Simulation summary

Au3CuSc4 (P4/mmm), +1.5% biaxial strain in the (001) plane, other dimensions held by vdW-DF-cx => N(E) within ~0.2 eV of EF 0.767 states/eV per atom
AlGa3P4 (I-42m) by r²SCAN shifted to the HSE06 gap => refractive index n (λ → ∞) 2.91, clamped-ion dielectric permittivity ε(∞) 8.49, index of refraction n for 589 nm light 3.16, long-wavelength birefringence 0.000, optical anisotropy Δn (589 nm) 0.001, direct-transition absorption onset at α = 1 × 10⁴ cm⁻¹ 3.20 eV
F6NaRb2Tl (Fm-3m), neutral Tl vacancy, 40-atom cell, from the pure elements by PBEsol (remark: doubtful: the cell's symmetry or starting geometry may have kept it from a lower structure) => E_form 10.38 eV
K2HgUCl6 (R3) by r²SCAN+U shifted to the HSE06 gap => refractive index at 589 nm (E ⊥ c) 1.66, index of refraction along c at a wavelength of 589 nm 1.67
Ag9BS6 (P1) by HSE06 + spin-orbit coupling => relaxation-time-normalized electrical conductivity of the undoped crystal at 900 K 0.0067 ×10¹⁸ per Ω m s
Br3HgLi (C2/m), -0.5% biaxial strain in the (001) plane by r²SCAN+D3(BJ) => frequency of the lowest Γ-point optical mode (negative values denote imaginary frequencies) 10.88 1/cm
AgPt4Si3Sr2 (P-4m2) by r²SCAN => strontium 4d density of states at the Fermi energy per eV per strontium atom 0.41, platinum 5d density of states at the Fermi energy per eV per platinum atom 0.33, silver 4d density of states at the Fermi energy per eV per silver atom 0.086, silicon 3p density of states at the Fermi energy per eV per silicon atom 0.56
O4PtTi (I4_1md) by r²SCAN => maximum e33 over all directions 0.49 C m⁻², effective d33 along the optimum direction 1.3 pC/N, max. shear d coefficient 2.8 pC/N, absolute value of the hydrostatic piezoelectric charge coefficient 0.8 pC/N, maximum g33 over all directions 5.6 mV m/N, (k_t²)_max 0.2 %
Cu2HfSeTe2 (C2/m), F substituting for Se, in the growth that favours it most by r²SCAN with HSE06 band edges => defect formation enthalpy with the Fermi energy at midgap 2.16 eV
FeO13Te6 (P-1) by r²SCAN+U => distance to the convex hull 2 meV atom⁻¹, density 5.88 g/cm^3, SOC-corrected formation energy -1.191 eV per atom
arsenic trioxide (P2_1) by r²SCAN+rVV10 => arsenic phonon band centre 230 1/cm, oxygen phonon band centre 440 1/cm
Cs2CuF6Pb (Fm-3m) by r²SCAN shifted to the HSE06 gap => direct-transition absorption onset at α = 10 × 10⁴ cm⁻¹ 3.85 eV, direct-transition absorption coefficient α(589 nm) 0.00 per μm, maximum theoretical PV efficiency for a 0.5-micrometer-thick absorber (direct absorption only) 1.7 %
Y5Au (C2/m) by r²SCAN => shear modulus G 28.4 GPa, Young's modulus of elasticity 70.6 GPa, lateral contraction ratio ν 0.24, density 5.89 g/cm^3, bulk modulus (K) 45.1 GPa, universal anisotropy index A^U 0.44
Rb2CdGeSe4 (I-4), +4.5% shear strain between [100] and [001] by GW (G0W0 from r²SCAN) => calculated band gap 2.99 eV
manganese selenide (P-3m1) by HSE06 => calculated Eg^dir 2.764 eV, maximum local spin moment 4.417 μB, median energy of optical excitations 6.345 eV; vs experiment: MnSe (F-43m): band gap = 3.4 eV (film)
AgAu4Pd (C2/m) by r²SCAN => Fermi-level DOS including spin-orbit effects 0.27 per eV per atom
silver aluminate (P6_3/mmc), native O interstitial by r²SCAN with HSE06 band edges => (0/-) acceptor level above the valence band 2.09 eV, (0/-) acceptor level below the conduction band 0.75 eV, (-/2-) double acceptor level above the valence band 2.35 eV, (-/2-) double acceptor level below the conduction band 0.49 eV
tungsten trioxide (Pbcn), +3.6% uniaxial strain along [001], other dimensions held by PET-OMat-S (machine-learned potential) (remark: doubtful) => strain energy 12.44 meV atom⁻¹, uniaxial tensile stress (negative in compression) 6.513 GPa
Cs4F12Pb3Tl (Im-3m) by r²SCAN => CIELAB lightness L* 25, a* (CIELAB colour) -4, CIE b* -6, metric chroma C*ab 7
barium magnesium carbonate (R-3) by r²SCAN => elastic stiffness constant C11 199 GPa, elastic stiffness constant C12 66.9 GPa, elastic stiffness constant C13 45.0 GPa, elastic stiffness constant C33 73.7 GPa, elastic stiffness constant C44 20.6 GPa, elastic stiffness constant C14 11.1 GPa
Ba2Ir12Si7 (P-6) by r²SCAN => E_form -0.63 eV per atom
Br6CsMnPm (P312) by r²SCAN+U+rVV10 (remark: 4f levels left out) => distance to the convex hull 66 meV atom⁻¹, density 3.80 g/cm^3, non-4f contribution to the total magnetic moment 5 μB per formula unit
copper selenophosphate (P-43m) by r²SCAN => ε′(633 nm) 10, imaginary relative permittivity (2nk) at 633 nm 8.0
ZrFe4In (F-43m) by r²SCAN => elastic stiffness constant C11 170 GPa, elastic stiffness constant C12 103 GPa, elastic stiffness constant C44 82.1 GPa
P6_3/mmc WSe2 (0001)/R-3 MgPdF6 (0001) junction by r²SCAN+rVV10 => interface separation energy 0.496 J m⁻², shortest nearest-neighbour distance across the interface 2.90 Å, interfacial dipole -3.10 eV
PtAuTe3 (P21/m) by r²SCAN+rVV10 => E_form -0.19 eV per atom
K2PuS4Sc (P2/m) by r²SCAN+rVV10 => atomic volume 24.8 A^3/atom
K2CdCr2O8·2H2O (P-1), at 300 K by r²SCAN => cubic-to-harmonic force ratio in percent at classical thermal displacements 18
MnCo2Ga3 (P4/mmm), neutral Co-on-Mn antisite, 24-atom cell by r²SCAN (remark: doubtful) => N(E) within ~0.4 eV of EF 0.452 states/eV per atom, spin polarisation of the electronic states near the Fermi level -6.74 %, M_tot per cell 10.42 μB, maximum local spin moment 3.435 μB
InRh2Sc (P4/mmm) by r²SCAN => magnetic moment per atom 0.00 Bohr magnetons per atom
MoPt4W (P4/mmm) by TPSS => atomic volume 15.3 A^3/atom
InSbTe2 (P4/mmm), Si substituting for Sb, 1 in 8 by r²SCAN+SOC (remark: doubtful: it includes the strain energy of another functional's geometry) => energy of substitution 0.88 eV